First-principles data

According to r²SCAN, ZrIrSn (space group Pnma, No. 62) has an atomic volume of 19.6 Å³/atom. In experiments on ZrIrSn (P-62m), the volume is 18.88 Å³/atom (diffraction). According to PBEsol, rock-salt CaSe (space group Fm-3m) (+2.4% biaxial strain in the (001) plane, other dimensions held) has an elastic strain energy of 10.62 meV atom⁻¹ and an average of the two in-plane principal stresses (tension taken as positive) of 2.842 GPa. According to PBE, MoVC2 (space group R-3m, No. 166) has a ΔH_f of -0.21 eV per atom. At the vdW-DF-cx level, TmOI (space group P4/nmm, No. 129) (remark: 4f levels left out) shows a theoretical bandgap of 3.32 eV.